DFT results

Bi3(TeO6)(BO3) in P63, on the r2SCAN structure by DD-RSH-CAM with spin-orbit coupling => calculated E_gap 4.43 eV
Y₅O₄F₇ in C2 by hybrid DFT (HSE06) => calculated E_gap 7.00 eV
VSn₃Se₈ in P2/m by hybrid DFT (HSE06) => calculated E_gap 0.00 eV
CaPdAl11 in C2/m by DFT (r2SCAN) => calculated E_gap 0.00 eV
Sn₂ScSbS₅ in R3m by hybrid DFT (HSE06) => calculated E_gap 0.18 eV
Tl₄Pa₃NbO₁₂ in Im3̄m by hybrid DFT (HSE06) => calculated E_gap 3.50 eV
PdPtS₄ in C2/m by hybrid DFT (HSE06) => calculated E_gap 1.12 eV
VNbP₂ in Pmc2₁, same cell size and shape as VWP₂ by DFT-PBEsol => calculated E_gap 0.00 eV
K₂NaMnO₄ in Fddd by r²SCAN+U => calculated E_gap 2.41 eV
Bi₂Se₂S in R3m by hybrid DFT (HSE06) => calculated E_gap 1.11 eV
MoTe2O7 in P21/c by hybrid DFT (HSE06) => calculated E_gap 3.98 eV
CdZn7O8 in P3m1 by r²SCAN50 => calculated E_gap 4.89 eV
TiNbVW in F-43m, at 1.5 GPa by DFT (LDA) => calculated E_gap 0.00 eV
thallium(I) hexafluorophosphate in R3̄m, (0001) in-plane biaxial strain of +0.8% by DD-r²SCANH => calculated E_gap 9.75 eV
Ca₂Rh₂As in C2/c by DFT (r2SCAN) => calculated E_gap 0.00 eV
α-germanium monoselenide in Pnma, uniaxially strained by +1.5% along [010], zero transverse strain by hybrid DFT (HSE06) => calculated E_gap 1.56 eV [measured: unstrained GeSe (orthorhombic, Pnma): band gap 1.1 eV (indirect)]
CdAl4As4S in R3m by hybrid DFT (HSE06) => calculated E_gap 2.26 eV
ZnBe₂S₃ in Fdd2 by DD-r²SCANH with spin-orbit coupling => calculated E_gap 4.70 eV
ordered Si₀.₅Ge₀.₁₂₅Sn₀.₃₇₅ in Cmm2, biaxially strained by +4.5% in the (001) plane, cell otherwise fixed by v2-sregTM => calculated E_gap 0.00 eV
cadmium peroxide in Pnnm by DFT (LDA) => calculated E_gap 0.79 eV
barium gallate in P6₃ by hybrid DFT (HSE06) => calculated E_gap 4.88 eV
Ba8SrB6N12 in Pm-3m by hybrid DFT (HSE06) => calculated E_gap 3.21 eV
Cs₄Ag₂PBi in Amm2 by DFT-PBEsol => calculated E_gap 1.03 eV
CoPtGeAs in P3m1 by hybrid DFT (HSE06) => calculated E_gap 0.00 eV
TlFe7Sc15GeS32 in Cm by hybrid DFT (HSE06) => calculated E_gap 1.03 eV
Cs₂RbSmF₆ in P2₁/c by hybrid DFT (HSE06) (remark: 4f levels left out) => calculated E_gap 8.41 eV
Na2LaYTe4 in P2/m by r²SCAN+rVV10 => calculated E_gap 1.62 eV
NaFeBr₄ in P4̄2c by hybrid DFT (HSE06) => calculated E_gap 3.16 eV
Ni3Sn in P63/mmc, +2% uniaxial strain along [0001] by LAK => calculated E_gap 0.00 eV [measured: unstrained Ni3Sn (P63/mmc): band gap 0 eV (a metal, no gap)]
RbKIn₂P₂O in I4mm by hybrid DFT (HSE06) => calculated E_gap 0.00 eV
CoRh₃ in P6₃/mmc by hybrid DFT (HSE06) => calculated E_gap 0.00 eV
CdAlON in Pca21 by hybrid DFT (HSE06) => calculated E_gap 2.43 eV